compound  space group  system  lab value  theory  volume [Å³/atom]
Mn2AlB2 MAB phase  Cmmm  +1.2% biaxial strain in the (100) plane  unstrained Mn2AlB2 (Cmmm): volume = 9.35 Å³/atom (diffraction)  PBEsol  9
MgCoSn2O6  R3, No. 146  -  -  SevenNet-l3i5 (machine-learned potential)  12